When Al2AcLaO6 [Fm-3m, #225] is calculated with HSE06, the calculated least direct gap is 5.20 eV, the calculated band gap with spin-orbit coupling is 5.04 eV, the density is 7.72 g/cm³ and the energy above competing phases is 10 meV/atom.
We ran r²SCAN+rVV10 on InAuS2 [Pnma, #62] and found that its calculated least direct gap is 1.46 eV and its calculated band gap with spin-orbit coupling is 1.23 eV.
We ran r2SCAN on sodalite-type WAl6Ca4O16 [I-43m, #217] and found that its calculated least direct gap is 4.50 eV.
We ran HSE06 on C10H12F6NO2P [P-1] and found that its calculated least direct gap is 3.03 eV and its calculated band gap with spin-orbit coupling is 2.98 eV.
We ran r²SCAN+rVV10 on Cu(NH3)2Cl2 [Cmcm] and found that its calculated least direct gap is 1.42 eV.
We ran HSE06 on Ba3SiO [Pnma] and found that its calculated least direct gap is 0.67 eV and its calculated band gap with spin-orbit coupling is 0.66 eV. When it is measured, the band gap is 0.62 eV (orthorhombic inverse perovskite, ceramic, 300 K, diffuse reflectance).
We ran HSE06 on C10H10F6O [P-1, #2] and found that its calculated least direct gap is 5.52 eV and its calculated band gap with spin-orbit coupling is 5.42 eV.
We ran HSE06 on α-Mg2SiO4 and found that its calculated least direct gap is 6.70 eV. Experiment gives it a band gap of 8.7 eV (forsterite, 300 K, normal-incidence specular reflectance).
We ran r²SCAN+rVV10 on Cs5NbS4Br2 [Amm2] and found that its calculated least direct gap is 3.05 eV.
We ran HSE06 on RuYF6 [C2/m, #12] and found that its calculated least direct gap is 2.64 eV.
We ran HSE06 on AlZnSbTe [Pmm2, #25] and found that its calculated least direct gap is 1.54 eV.
When Cs2HoTmO4 [P-3m1] is calculated with HSE06 (remark: 4f levels left out), the calculated least direct gap is 4.44 eV.
We ran HSE06 on AuCoO2 [R-3m, #166] and found that its calculated least direct gap is 2.43 eV.
When Ta2RaSe4 [Pbcm, #57] is calculated with HSE06, the calculated least direct gap is 0.94 eV and the calculated band gap with spin-orbit coupling is 0.60 eV.
We ran r²SCAN+rVV10 on InSb2S4Cl [C2/m, #12] and found that its calculated least direct gap is 1.82 eV and its calculated band gap with spin-orbit coupling is 1.72 eV. Experimentally, InSb2S4Cl (C2/m) has a band gap of 1.8 eV (UV-vis diffuse reflectance).
We ran G0W0@r²SCAN on SrHI3O9 [P2_1/c, #14] (r2SCAN-optimized structure) and found that its calculated least direct gap is 5.35 eV.
We ran r²SCAN+rVV10 on Y3S5 [P21/c] and found that its calculated least direct gap is 1.36 eV.
We ran HSE06 on Ca4SbAsBr2 [P2/m, #10] and found that its calculated least direct gap is 1.63 eV, its calculated band gap with spin-orbit coupling is 1.54 eV and its calculated least direct gap with spin-orbit coupling is 1.54 eV.
When K2TlAgBr5 [Cmc21] is calculated with r²SCAN+rVV10, the calculated least direct gap is 0.17 eV and the calculated band gap with spin-orbit coupling is 0.11 eV.
We ran r2SCAN on InZn2SbO6 [R3, #146] and found that its calculated least direct gap is 2.13 eV.
When VHfI6 [P-31m, #162] is calculated with r²SCAN+U+rVV10, the calculated least direct gap is 1.98 eV and the calculated band gap with spin-orbit coupling is 1.86 eV.
We ran HSE06 on SnCa2GeTe4 [P2/m, #10] and found that its calculated least direct gap is 1.57 eV, its calculated band gap with spin-orbit coupling is 1.43 eV and its calculated least direct gap with spin-orbit coupling is 1.43 eV.
When Sc2BaF8 [C2, #5] is calculated with HSE06, the calculated least direct gap is 8.89 eV and the calculated band gap with spin-orbit coupling is 8.87 eV.
We ran HSE06 on MnBrCl [C2/m, #12] and found that its calculated least direct gap is 4.50 eV.
When Cs3Ca2PuCl9 [P-3m1] is calculated with HSE06, the calculated least direct gap is 1.70 eV.
When CaMgGe2O6 [C2/c] is calculated with HSE06, the calculated least direct gap is 4.68 eV and the calculated band gap with spin-orbit coupling is 4.56 eV.
We ran HSE06 on C3H4N6O2 [P2_1/c, #14] and found that its calculated least direct gap is 4.59 eV and its calculated band gap with spin-orbit coupling is 4.59 eV.
When calcite-type AlBO3 [R-3c, #167] is calculated with HSE06, the calculated least direct gap is 8.05 eV.
When M'-type TaTmO4 is calculated with HSE06 (remark: 4f levels left out), the calculated least direct gap is 6.12 eV, the calculated band gap with spin-orbit coupling is 5.66 eV and the calculated least direct gap with spin-orbit coupling is 6.02 eV.
We ran HSE06 on C16H12N3O4Re [P-1, #2] and found that its calculated least direct gap is 3.41 eV, its calculated band gap with spin-orbit coupling is 3.32 eV and its calculated least direct gap with spin-orbit coupling is 3.38 eV.
We ran HSE06 on Hg3Rb2Br8 [C2/m, #12] and found that its calculated least direct gap is 3.67 eV, its calculated band gap with spin-orbit coupling is 3.45 eV and its calculated least direct gap with spin-orbit coupling is 3.53 eV.
When rock-salt AgBr (r2SCAN-optimized structure) is calculated with CAM-B3LYP, the calculated least direct gap is 6.56 eV. When AgBr (phase not stated) is measured, the smallest direct gap is 4.44 eV (4.2 K, exciton peak plus binding energy, optical absorption).